First-principles data

AgLaCa2Se4 (Cmmm, #65) was studied in GGA-PBEsol, where its formation energy from the elements equals -1.6 eV/atom. Sr on Sc's site in Sc2O3 (R-3c) was studied in r2SCAN, against HSE06's band edges, where its acceptor transition level relative to the valence band maximum equals 1.24 eV, its defect PL peak position equals 3.58 eV and its classical barrier for nonradiative carrier capture equals 2.64 eV. Within HSE06+D3, orthorhombic SiSe2 (Ibam) is found to have a volume of 26 A^3/atom. When SiSe2 (Ibam) is measured, the volume is 28.28 Å³/atom (diffraction). Within r2SCAN meta-GGA, Ca4AcO10B3 (Cm, #8) is found to have an electron band mass of 0.58 m_e.